## rhombohedral rubidium zirconium phosphate in R-3c, #167, for T = 300 K
r2SCAN meta-GGA results
thermal-conductivity-weighted median phonon group velocity: 2.5 km/s

## trigonal TiSTe in P-3m1, #164, (0001) biaxial strain, ε = -1.5%
r²SCAN+rVV10 results
lattice strain perpendicular to the (0001) planes: 0.853 %

## tetragonal VPt$_{9}$Al$_{2}$ in P4/mmm, #123
r²SCAN + spin-orbit coupling results
E$_{MCA}$: 1.3 meV per magnetic atom
spin contribution to the magnetization: 0.07 T

## monoclinic TaVSe$_{3}$ in C2/m, #12
r²SCAN+rVV10 results
elastic tensor component C$_{46}$: 1.8 GPa

## VMoO5 in P-1
HSE06 hybrid DFT results
maximum absolute site-projected moment within V spheres: 1.08 μB
maximum absolute site-projected moment within O spheres: 0.26 μB
experiment: VMoO5 (P4/n): ordered moment 0.41 μB (for V, 2 K, neutron powder diffraction)

## trigonal La$_{6}$Ir$_{2}$Pt in P-31m, #162
r2SCAN meta-GGA results
density of states at the Fermi level: 0.76 per eV per atom

## orthorhombic Ce$_{2}$O$_{2}$Cl$_{5}$ in Cmmm, #65
GAM results
D(E) averaged from about 0.2 eV below to about 0.2 eV above E$_{F}$: 0.749 states/eV per atom

## tetragonal Fr$_{2}$AgF$_{8}$ in I4/mmm, #139
r2SCAN meta-GGA results
ΔE$_{f}$: -1.65 eV atom⁻¹

## CaZrSe2 in R-3m
r2SCAN meta-GGA results
shear modulus: 35 GPa
modulus of elasticity in tension: 91 GPa

## cubic V$_{3}$Ge (110)/hexagonal Ru (0001) junction
r²SCAN+rVV10 results
work of separation (WoS): 5.52 J m-2
minimum distance across the interface d$_{min}$: 2.23 Å
contact potential difference Φ(V$_{3}$Ge) − Φ(Ru): -1.32 eV

## trigonal AlIn$_{2}$Si$_{3}$C$_{3}$N$_{3}$ in P31m, #157
DFT (PBEsol) results
ΔE$_{f}$: -0.37 eV atom⁻¹

## rocksalt strontium oxide
derived from AFQMC on cohesion (with the RPA's size correction) results
cohesive energy gain due to electron correlation: 1.89 eV atom⁻¹

## monoclinic Ca$_{2}$SrWO$_{6}$ in C2/m, #12
HSE06 hybrid DFT results
remark: doubtful
direction-averaged hole mass m$_{h}$ (harmonic mean): 2.699 m0

## KNa2YCl6 in R3, -3% biaxial strain in the (0001) plane
HSE06 hybrid DFT results
lattice strain perpendicular to the (0001) planes: 2.987 %

## orthorhombic Hf$_{2}$PdPt$_{3}$ in Pmc2$_{1}$, #26
r2SCAN meta-GGA results
mean Bader basin volume V$_{Bader}$ of Hf: 12.0 Å³
mean Bader basin volume V$_{Bader}$ of Pd: 17.1 Å³
mean Bader basin volume V$_{Bader}$ of Pt: 19.9 Å³

## Al2SnTe in I-42d
r²SCAN+rVV10 results
electric field gradient V$_{zz}$ at Al: -4.25 ×10²¹ V/m²
electric field gradient asymmetry η at the aluminum nucleus: 0.51
Al quadrupolar coupling constant C$_{Q}$ (absolute value): 15.1 MHz
Al NQR frequency ν$_{NQR}$ (highest line): 4.32 MHz
electric field gradient V$_{zz}$ at Sn: -0.78 ×10²¹ V/m²
electric field gradient asymmetry η at the tin nucleus: 0.00